CoNi2InSb (#156), constrained to the PdNi2InSb lattice by DFT-PBEsol => elastic stiffness coefficient c33 172.8 GPa, elastic stiffness coefficient c44 44.19 GPa, Poisson's ratio (Voigt–Reuss–Hill average) 0.311, longitudinal sound speed in the polycrystalline material 4.365 km/s, polycrystalline shear wave velocity 2.286 km/s, Debye temperature Θ_D from the average sound velocity 301.6 K
In4Ga5 (I4/mmm) by DFT (r2SCAN) => R at λ = 450 nm 91 %, R at λ = 550 nm 91 %, R at λ = 633 nm 90 %, R at λ = 650 nm 90 %
trititanium tetranitride (Ti3N4) (#63) by DFT (r2SCAN) => mass per unit volume 4.86 g/cm³, cohesive energy E_c 6.34 eV atom⁻¹, total DOS at the Fermi energy 0.053 per eV per atom
NbPd6Cu (#123) by DFT (r2SCAN) => absorption cross section per unit volume of a small sphere in water from 400 to 700 nm 9.0 μm²/μm³, absorption cross section per unit volume of a small sphere in water from 700 to 1350 nm 2.9 μm²/μm³
C14H14Cl2N4Zn (P21), Cl vacancy, site 2a at 0.08 0.18 0.37 by DD-RSH-CAM => (1+/0) level relative to the valence band maximum 4.39 eV, (1+/0) level's depth below the conduction band minimum 2.61 eV, (0/1−) level relative to the valence band maximum 5.40 eV, (0/1−) level's depth below the conduction band minimum 1.59 eV
rhombohedral lanthanum cobalt manganese oxide, neutral Co-site vacancy, Co-rich growth conditions by r2SCAN+U => change in net magnetisation -1 μB
hexagonal lanthanum(III) oxide (#164), vacancy–Ge complex (V_O–Ge_La) by hybrid DFT (HSE06) => metastable (0/1−) level relative to the valence band maximum 3.88 eV, metastable (0/1−) level's depth below the conduction band minimum 1.42 eV, metastable (1−/2−) level relative to the valence band maximum 4.42 eV, metastable (1−/2−) level's depth below the conduction band minimum 0.89 eV, metastable (2−/3−) level relative to the valence band maximum 4.17 eV, metastable (2−/3−) level's depth below the conduction band minimum 1.14 eV
LiTlSe2 (#122) by r2SCAN+rVV10 => average QTAIM charge of Li 0.88 e, average QTAIM charge of Tl 0.77 e, average QTAIM charge of Se -0.82 e
C29H33BNO2P (P1) by r2SCAN+rVV10 => ratio of bulk to shear moduli (K/G) 3.19, P-wave velocity V_P 3.51 km/s, sound velocity v_T (shear mode) 1.65 km/s, mean sound speed 1.86 km/s, Debye temperature T_D 264 K, lower limit of lattice thermal conductivity 0.86 W/mK
LaYAg2Sb4 (#99) by r2SCAN+rVV10 => mean atoms-in-molecules (AIM) basin volume for La 22.8 Å3, mean atoms-in-molecules (AIM) basin volume for Y 16.7 Å3, mean atoms-in-molecules (AIM) basin volume for Ag 20.2 Å3, mean atoms-in-molecules (AIM) basin volume for Sb 30.7 Å3
AlB2-type chromium diboride, biaxial ε_∥ = +1.5%, (0001) plane by DFT (r2SCAN) (remark: doubtful; without LO-TO splitting) => highest Γ-point phonon frequency 832 cm^-1
CaLaAg4 (Imm2) by DFT (r2SCAN) => rigidity modulus 16.6 GPa, Young's modulus 45.5 GPa, Poisson's coefficient ν 0.37, mass per unit volume 7.11 g/cm³, hydrostatic bulk modulus 58.4 GPa, universal anisotropy index (5G_V/G_R + K_V/K_R − 6) 0.59
Y4Ag3Zn (#123), biaxial ε_∥ = +1%, (001) plane by DFT (r2SCAN) => volume per atom 23.7 Å^3/atom
MgCd2ZnTe4 (I-4) by HSEsol => theoretical direct gap E_g^dir 2.07 eV, theoretical electronic band gap E_g with SOC included 1.77 eV, mass per unit volume 5.32 g/cm³, formation energy with respect to competing phases 7 meV/atom
indium sesquiselenide (In2Se3) (#44), substitutional As on the Se site, Wyckoff position 4d (0, 0.35, 0.21) by hybrid DFT (HSE06) => (0/1−) level relative to the valence band maximum 0.10 eV, (0/1−) level's depth below the conduction band minimum 1.03 eV
α-LiUO2(AsO4) by DFT (r2SCAN) => bulk modulus B_0 48 GPa
ZrCuSn2 (#129) by DFT (r2SCAN) => mean interband ε″ (800–2500 nm) 25
BaPdZn2 (#166), biaxial ε_∥ = +3.6%, (0001) plane by DFT (LDA) => mean density of states in a window of roughly ±0.2 eV centred on E_F 0.555 states/eV per atom, mean carrier speed at the Fermi energy 5.246 10⁵ m/s, elastic strain energy 27.54 meV/atom, average in-plane normal stress (+ tensile, − compressive) 5.242 GPa
antimony(III) selenide (Sb2Se3) (#12), (100) slab, Se termination above Sb, from the bulk band edges by r2SCAN+rVV10 => surface ionisation energy 5.17 eV [observed: Sb2Se3 (orthorhombic, Pbnm setting, Pnma): surface ionisation energy 5.13 eV ((100) face, XPS valence band edge and secondary electron cut-off)]
Y2Mg2Cu (Ibam) by DFT (r2SCAN) (remark: metallic, and in good metals electrons carry most of the heat) => ratio of bulk to shear moduli (K/G) 2.43, P-wave velocity V_P 4.31 km/s, sound velocity v_T (shear mode) 2.22 km/s, mean sound speed 2.49 km/s, Debye temperature T_D 256 K, lower limit of lattice thermal conductivity 0.58 W/mK
K3Ag2PdCl9 (#164) by r2SCAN+rVV10 => R at λ = 450 nm 13 %, R at λ = 550 nm 33 %, R at λ = 633 nm 41 %, R at λ = 650 nm 43 %
Hf5Nb (P-62m) by DFT (r2SCAN) => shortest Hf–Hf bond length 3.07 Å, shortest Hf–Nb distance 3.07 Å
P63mc BeO(11-20) on P63mc CdSe(10-10) by r2SCAN+rVV10 with HSE06 band edges => valence band step from the substrate to the film -2.71 eV, conduction band step from the substrate to the film 5.43 eV
Ca3Ce2HfN6 (#12) by DFT (r2SCAN) => energy above the convex hull 16 meV/atom, cohesive energy E_c 5.71 eV atom⁻¹, mass per unit volume 6.23 g/cm³, ΔH_f (incl. SOC) -1.606 eV atom⁻¹
Ti5Si2As2 (#64) by DFT (r2SCAN) => principal EFG component V_zz at the Si site 1.94 ×10²¹ V/m², (V_xx − V_yy)/V_zz at the Si site 0.07, principal EFG component V_zz at the As site 4.49 ×10²¹ V/m², (V_xx − V_yy)/V_zz at the As site 0.54, magnitude of the As quadrupole coupling constant 33.8 MHz, highest ν_NQR(As) 17.7 MHz
ordered ZnSe0.75S0.25 (#160) by Boltzmann equation in r2SCAN+rVV10 => coherence fraction κ_C/(κ_P + κ_C) at room temperature in vdW-corrected r2SCAN 1.63 %, ratio of largest to smallest principal lattice thermal conductivity at room temperature from the phonon Boltzmann equation at the r²SCAN level 1.12, smallest principal value of the lattice thermal conductivity tensor at room temperature from the Boltzmann transport equation with r²SCAN 14.90 W/mK, mean fractional phonon linewidth ⟨Γ/ω⟩ at room temperature from vdW-corrected r²SCAN 1.4 %, isotropic average of the lattice thermal conductivity tensor at room temperature (Boltzmann transport, r2SCAN meta-GGA) 16.08 W/mK
Zr3Pt4Sb4 (I-42m) by DFT (r2SCAN) (remark: without LO-TO splitting) => highest Γ-point phonon frequency 232 cm^-1
KS2F9 (#2) by r2SCAN+rVV10 => theoretical direct gap E_g^dir 4.30 eV
Ba2AcNpO6 (#14) by r2SCAN+U => principal EFG component V_zz at the Ba site -9.35 ×10²¹ V/m², (V_xx − V_yy)/V_zz at the Ba site 0.06, magnitude of the Ba quadrupole coupling constant 53.4 MHz, highest ν_NQR(Ba) 26.7 MHz, principal EFG component V_zz at the Ac site 10.6 ×10²¹ V/m², (V_xx − V_yy)/V_zz at the Ac site 0.44
ordered MgSe0.2S0.8 (#139) by hybrid DFT (HSE06) => theoretical direct gap E_g^dir 3.67 eV, mass per unit volume 3.01 g/cm³, formation energy with respect to competing phases 14 meV/atom
Cs2Ba2AsSb (P4mm) by hybrid DFT (HSE06) => theoretical minimum direct band gap 1.483 eV
CoMn2Br6 (#12) by r2SCAN+U+rVV10 => average QTAIM charge of Co 1.15 e, average QTAIM charge of Mn 1.36 e, average QTAIM charge of Br -0.64 e